Computed values

| formula | space group | system | theory | remark | result | experiment |
|---|---|---|---|---|---|---|
| Br8NpPb2Tl | P2/m | - | r²SCAN+U | - | electrons per atom (filled shells, Tl 6s) 2.0; band centre from the valence band top (filled shells, Tl 6s) -3.78 eV; electrons per atom (filled shells, Tl 6p) 0.8; electrons per atom (filled shells, Pb 6s) 2.0; band centre from the valence band top (filled shells, Pb 6s) -7.26 eV; electrons per atom (filled shells, Pb 6p) 1.3 | - |
| CFeNa3O7Si | P21/m | - | r²SCAN+U | - | electrons per atom (filled shells, O 2p) 5.1; band centre from the valence band top (filled shells, O 2p) -2.72 eV | - |
| CrMnO6Sn | P42nm | - | r²SCAN+U | - | bulk over shear modulus 2.13; longitudinal sound speed 8.08 km/s; transverse sound speed 4.34 km/s; mean sound speed 4.85 km/s; Debye temperature 664 K; minimum lattice thermal conductivity 2.0 W/(m K) | - |
| epsilon-AuSn2 | - | - | r2SCAN | - | energy of formation -0.09 eV/atom | formation enthalpy = -42.61 kJ/mol (solution calorimetry) |
| GaO6RuSb (100) surface | P42nm | 3 O termination above GaRuSb | r2SCAN | - | filled surface states above valence top 0.20 eV; tensile surface stress averaged over directions 1.4 N/m | - |
| Ga5PtRh4 | P4/mmm | - | r2SCAN | - | energy of formation -0.67 eV/atom | - |
| C12H12N2O7 | P21212 | - | r²SCAN with spin–orbit coupling | - | r2SCAN gap with the coupling 3.12 eV | - |
| Ba2CaP2 | P21/c | absolute temperature 300 K | r²SCAN+rVV10 | - | cubic forces at classical thermal displacements percent of harmonic 18; four phonon percent of heat carrying phonons scattering 8; tunnelling percent of conductivity 17 | - |
| IKO6Rh | P312 | - | r²SCAN shifted to the HSE06 gap | - | calculated onset above band gap 0.05 eV; onset of direct absorption at 10 per μm 2.11 eV; direct absorption at 589 nm 9.6 per μm; efficiency of an ideal solar cell 0.5 μm thick by direct absorption 21.3 % | - |
| Ga4GePb4S12 | P-421c | - | r2SCAN | - | field gradient Vzz (Ge) -0.71 ×10²¹ V/m²; field gradient's asymmetry (Ge) 0.00; quadrupole coupling size (Ge) 3.36 MHz; highest NQR line (Ge) 0.560 MHz | - |
| Fe5Ga4Mn | P4/mmm | - | PBEsol+SOC | - | density of states within about 0.2 eV of the Fermi level 1.157 states/eV per atom; largest spin moment on one atom 2.035 μB; largest orbital moment on one atom, in size 0.039 μB | - |
| Cr3NTa3 | Fd-3m | - | r2SCAN | - | shear modulus 141 GPa; Young's modulus 358 GPa; Poisson ratio 0.27; density 12.8 g/cm³; hydrostatic bulk modulus 257 GPa; universal anisotropy index 0.02 | - |
| Hf5Os4Co | P4/mmm | -3% biaxial strain in the (001) plane | HSEsol | - | calculated band gap 0.00 eV | - |
| UO2F2 (uranyl fluoride) | R-3m | - | r²SCAN and r²SCAN+rVV10 | - | static permittivity 6.7 | - |
| Ti2ZnSi | P4/mmm | - | r2SCAN | - | density of states within about 0.2 eV of the Fermi level 0.601 states/eV per atom; mean Fermi velocity 4.003 10⁵ m/s; Drude plasma energy (mean over directions) 4.550 eV; Drude plasma energy (in the basal plane) 5.185 eV; resistivity times mean free path, ρλ (mean over directions) 10.91 10⁻¹⁶ Ω m²; resistivity times mean free path, ρλ (in the basal plane) 8.303 10⁻¹⁶ Ω m² | - |
| SrLaFe2O6 | P21/m | - | r²SCAN+U | - | energy of formation -2.54 eV/atom | - |
| Al2BeCuLiS5 | P21 | - | r2SCAN | - | calculated band gap 3.15 eV | - |
| N4SrWZn2 | I-42m | absolute temperature 600 K | r2SCAN | - | lattice thermal conductivity within one 100 nm grain (a) 3.1 W/(m K); lattice thermal conductivity within one 100 nm grain (b) 3.1 W/(m K); lattice thermal conductivity within one 100 nm grain (c) 2.1 W/(m K) | - |
| orthorhombic indium monosulfide | - | - | HSE06 | - | calculated least direct gap 2.22 eV | smallest direct gap = 2.45 eV (single crystal, 290 K, electroreflectance) |
| AuNb2Ti5 | I4/mmm | - | TM | - | density of states within about 0.4 eV of the Fermi level 1.510 states/eV per atom | - |
| AuMo2Ti3 | P4/mmm | - | r2SCAN | - | absorption of a small sphere in water (400 to 700 nm) 12 μm²/μm³; absorption of a small sphere in water (700 to 1350 nm) 4.3 μm²/μm³ | - |
| reidite (ZrSiO4) | I41/a | Al on Zr's site | r²SCAN with HSE06 band edges | further charges may be stable | unpaired electrons (charge +1) 0.00; unpaired electrons (charge 0) 1; unpaired electrons (charge -1) 0.00 | - |
| CIn2Pd2Rh4 | P4/mmm | - | r2SCAN | - | states at the Fermi level 0.79 per eV per atom | - |
| FInO2Sn | P4mm | - | r²SCAN+rVV10 | - | gap slope with pressure 23.0 meV/GPa; calculated gap slope with log volume -1.40 eV; calculated least direct gap slope with log volume 1.11 eV; hydrostatic bulk modulus 61.0 GPa | - |